## O'3-sodium nickel oxide
HSE06 results
formation energy from the elements: -1.3 eV per atom

## O8SnSrV2 (space group C2/c, #15)
r2SCAN results
E_hull: 0.0 meV/atom
cohesive energy Ec: 5.69 eV per atom
ρ: 4.07 g/cm3
formation energy with SOC: -2.592 eV per atom

## Ca4FeMo2NiO12 (space group P-1, #2)
r2SCAN+U results
site magnetic moment (max.): 3.47 μ_B
Js: 0.00 T
magnetic energy difference ΔE = E_other − EFM (lowest-energy other order): -12 meV per magnetic atom

## HgMg2Se4Zn (space group I-42m, #121), iron on the magnesium site
r2SCAN+rVV10 with HSE06 band edges results
zero-phonon transition energy for electron capture by the q = +1 defect: 1.07 eV
relaxation energy for electron capture in charge state +1: 0.26 eV
mean phonon energy Eph for capture of an electron by the +1 charge state: 24 meV
lower limit of the Huang-Rhys parameter for electron capture at q = +1: 10.9
classical energy barrier to non-radiative electron capture by the defect in charge state +1: 0.62 eV
luminescence peak if a centre of charge +1 captures an electron radiatively: 0.81 eV

## AgInSe4Sn (space group I-4, #82)
r2SCAN+rVV10 and r2SCAN results
Raman shift of the strongest line: 167 cm⁻¹
strongest Raman peak area as % of total spectral area: 37
Raman scattering efficiency of the most intense mode: 11000 ×10⁻⁹ per cm per sr
sum of the scattering efficiencies of all Raman lines: 29000 ×10⁻⁹ per cm per sr
average high-frequency dielectric constant ε∞: 7.87

## Cl5Fr2Mn (space group I4mm, #107)
r2SCAN+U+rVV10 results
⟨μ_spin(Mn)⟩ including induced moments: 4 μ_B

## Ag2AlMg3 (space group P4/mmm, #123)
r2SCAN results
density of states at the Fermi level: 0.26 per eV per atom

## amorphous Sc0.6Ti0.4O1.24N0.31 on GaN
r2SCAN with hybrid band edges results
remark: a learned potential made the glass
valence-edge offset (barrier for holes): 0.129 eV

## AgSSb (space group Pnma, #62), calculated at 300 K
r2SCAN+rVV10 results
lattice heat conductivity: 0.56 W/(m·K)
lattice thermal conductivity κ_pure of isotopically pure material: 0.56 W/(m·K)
lattice thermal conductivity at a grain size of 100 nm: 0.52 W/(m·K)
phonon thermal diffusivity Dph: 0.38 mm²/s
volumetric heat capacity at constant volume: 1.47 MJ/(m³ K)
heat-capacity-weighted relative anharmonic linewidth (% of phonon frequency): 7.6

## Nb2O6Ti(02-21) surface (space group P321, #150)
r2SCAN results
E_surf: 1.1 J/m²

## Hf2ZrGaN (space group Cmcm)
r2SCAN results
NN Hf–N separation: 2.25 Å
NN Zr–N separation: 2.27 Å
NN Zr–Ga separation: 2.80 Å

## Cu2GeMgTe4 (space group I-42m, #121)
r2SCAN results
formation energy from the elements: -0.3 eV per atom

## Br6PaRbTl (space group P-31c, #163)
r2SCAN+rVV10 results
E_hull: 53 meV/atom
cohesive energy Ec: 3.70 eV per atom
ρ: 4.63 g/cm3
formation energy with SOC: -1.573 eV per atom

## β-Al2Ca3N4
r2SCAN results
r2SCAN phonon thermal conductivity κph in the direction of best heat conduction at 300 K: 6.64 W/(m·K)

## BrCl6Ru (space group C2/c, #15)
HSE06 results
calculated direct band gap: 1.51 eV

## O9Si3SnSr (space group P-6c2, #188), aluminum on the silicon site
r2SCAN with HSE06 band edges results
remark: further charges may be stable
zero-phonon transition energy for electron capture by the q = 0 defect: 3.76 eV
relaxation energy for electron capture in charge state 0: 1.35 eV
mean phonon energy Eph for capture of an electron by the 0 charge state: 64 meV
lower limit of the Huang-Rhys parameter for electron capture at q = 0: 21.2
classical energy barrier to non-radiative electron capture by the defect in charge state 0: 1.07 eV
luminescence peak if a centre of charge 0 captures an electron radiatively: 2.41 eV

## Nb6O24Sc5Zn (space group P1, #1)
r2SCAN results
calculated bandgap energy: 0.7 eV

## La2Bi (space group I4/mmm), (110) surface
r2SCAN+rVV10 results
E_surf: 0.9 J/m²

## Ca2N3P (space group Cmce, #64)
r2SCAN+U+rVV10 results
elastic shear modulus: 78 GPa
Young's modulus: 196 GPa

## Ga3La2MgZn4 (space group P-4m2, #115)
r2SCAN results
ħω_p: 4.49 eV
root mean square (RMS) electron velocity on the Fermi surface: 6.90 ×10⁵ m/s
figure of merit ρ0λ: 17.5 ×10⁻¹⁶ Ω m²
minimum unscreened plasma frequency: 3.58 eV
maximum plasma frequency: 4.89 eV
product of bulk resistivity and mean free path (ρ0λ) along the optimal axis: 14.8 ×10⁻¹⁶ Ω m²

## cubic CdSe(110) on top of cubic CdS(110)
r2SCAN+rVV10 with dielectric-dependent hybrid r2SCAN band edges results
valence band step from CdS to CdSe: 0.67 eV

## D1a Ni4W
r2SCAN results
bulk elastic modulus: 263 GPa

## Cs2K2HgSb2 (space group R-3m)
r2SCAN+rVV10 results
atomic volume: 49 Å³/atom

## MgAg2Ga3 (space group Pmc21)
r2SCAN results
ε2^inter(3 eV): 10
ε2^inter(5 eV): 2.6

## HgNi4Sb12 (space group Im-3, #204)
r2SCAN+rVV10 results
formation energy from the elements: -0.1 eV per atom

## GeO4Sn (space group I-4, #82)
r2SCAN+rVV10 results
formation energy from the elements: -1.6 eV per atom

## a-ZrTaTiSi (atomic ratio Zr:Ta:Ti:Si = 65:16:9:10)
r2SCAN results
remark: a learned potential made the glass
mass density: 7.552 g/cm3
average atomic coordination: 12.2
mean nearest-neighbour bond distance: 3.102 Å
formation energy: -0.049 eV per atom

## tantalum monoxide (TaO) (space group R-3m, #166)
r2SCAN results
ρ: 11.49 g/cm3
cohesive energy Ec: 7.47 eV per atom
electronic density of states at the Fermi level N(EF): 0.22 per eV per atom

## langasite-type Fe3NbO14Si2Sr3
OFR2 results
remark: not the ground state
maximum local spin moment: 3.932 μ_B
expt.: ordered moment = 3.87 μB (for Fe, 1.8 K, neutron powder diffraction)

## ML WSSe (S side down)/Os(10-10) interface
r2SCAN+rVV10 results
unrelaxed interfacial cleavage energy: 1.69 J/m²
interface distance d: 2.28 Å
work function Φ of the contact: 5.13 eV
vacuum level shift on adding the 2D layer: -1.11 eV

## La4N2S3(100) surface (space group Pnnm, #58), half a layer of S termination above N, from the bulk band edges
HSE06 results
surface electron affinity χ: 3.1 eV

## SiO2(amorphous)/HfO2(largely crystalline) with a layer of 75% Pr–25% Gd mixed oxide
r2SCAN with HSE06's opening results
remark: a learned potential made the glass; 4f levels left out
calculated slab band gap: 5.091 eV